Simulation summary

Formula & Space group & System & Functional & Remark & Result & expt. \\
\hline
LiCaP & Pnma, #62 & - & DFT-PBE & - & mean atomic volume 19.1 Å³/atom & - \\
LaScS$_3$ & Pnma, #62 & - & r2SCAN+rVV10 & - & ρ$_{calc}$ 4.11 g/cc; energy relative to the most stable decomposition products -25 meV/atom; atomization energy per atom 5.95 eV per atom & - \\
double perovskite Ba$_2$NdMoO$_6$ & I4/m, #87 & - & DFT-PBE & 4f moments left out & site magnetic moment (max.) 0.15 Bohr magnetons; J$_s$ 0.02 T; absolute value of the spin polarization at E$_F$ 13 %; E(lowest non-FM order) − E(FM) 1 meV per magnetic atom & - \\
NaBaLaI$_6$ & P3, #143 & - & r2SCAN with spin-orbit coupling & - & conduction-band-edge spin splitting calculated with r²SCAN 0.000 meV; r2SCAN spin splitting at the valence band maximum 0.000 meV; Rashba coupling strength α$_R$ at the bottom of the conduction band in r2SCAN 0.00 eV Å; r2SCAN Rashba coefficient α$_R$ at the valence band maximum 0.02 eV Å; valence-band-edge valley splitting calculated with r²SCAN 0.000 meV & - \\
RbZn$_4$As$_3$ & R$\bar{3}$m, #166 & - & r2SCAN+rVV10 with independent particles and r2SCAN+rVV10's gap, where absorption reaches 1 per μm & - & photon energy at which the absorption coefficient reaches 1 μm⁻¹ 1.14 eV & - \\
Zintl phase NaTl & - & - & DFT-r2SCAN & - & formation energy from the elements -0.17 eV per atom & formation enthalpy -37.6 kJ/mol (B32) \\
CsLiCo$_4$As$_4$ & P4/mmm, #123 & - & DFT-r2SCAN & - & ρ$_{calc}$ 6.18 g/cc; atomization energy per atom 3.59 eV per atom; N(E$_F$) 0.365 per eV per atom & - \\
antifluorite Li2S & Fm-3m & at 3 GPa & PBE+D2 & - & mean atomic volume 14.5 Å³/atom & Li2S (Fm-3m) at ambient pressure: volume 15.62 Å³/atom (diffraction) \\
ordered Mg$_{0.5}$Zn$_{0.5}$Te & P3m1, #156 & - & DFT-PBEsol & without LO-TO splitting & top zone-centre optical mode 262 cm^-1 & - \\
cubic ZnSe & - & uniaxial ε_[001] = -2.4%, ε$_⊥$ = 0 & DFT-PBE & - & calculated E$_g$ (direct) 1.412 eV & unstrained ZnSe (F-43m): band gap 2.58 eV (298 K) \\
SrPb$_3$ & Pm$\bar{3}$m, #221 & - & DFT-r2SCAN & - & spectral width of the hyperbolic region 0.00 eV; chroma 1; L* 92; a* value 1; yellowness (b*) 1; lowest plasma energy ħω_p over all polarisations 4.32 eV & - \\
iron pyrite (FeS$_2$) & - & - & PET-OMat-S (machine-learned potential) & - & mean phonon thermal conductivity κ$_{ph}$ at a temperature of 300 K 44.74 W/(m K); Tr(κ$_L$)/3 at 300 K with zero isotopic mass variance 47.95 W/(m K) & thermal conductivity 47.8 W/(m K) (single crystal, 295 K) \\
NaTl2ScF6 & Fm-3m & - & DFT-HSE06 & - & calculated smallest valence-to-conduction band separation at the same k-point 5.68 eV & - \\
LaYGeI$_2$ & - & two-dimensional (2D) nanosheet & DFT-PBE & - & lattice constant a 4.370 Å; avg. NN distance r$_{NN}$ 3.089 Å; distance between the outermost atomic planes 7.317 Å; minimum first-shell coordination distance d$_{min}$ of Y 2.956 Å; distance from Y to its farthest first-shell neighbor 3.188 Å & - \\
Sr$_2$AuSb & Fm$\bar{3}$m, #225 & - & DFT-HSE06 & - & ε$_{inf}$ 18.09; frequency of the lowest Γ-point optical mode 45 cm^-1; max. Gamma-point phonon frequency (incl. LO/TO splitting) 139 cm^-1 & - \\
CeIr$_3$B$_2$ & P6/mmm, #191 & - & DFT-r2SCAN & - & ρ$_{calc}$ 15.04 g/cc; atomization energy per atom 7.04 eV per atom; N(E$_F$) 0.36 per eV per atom & - \\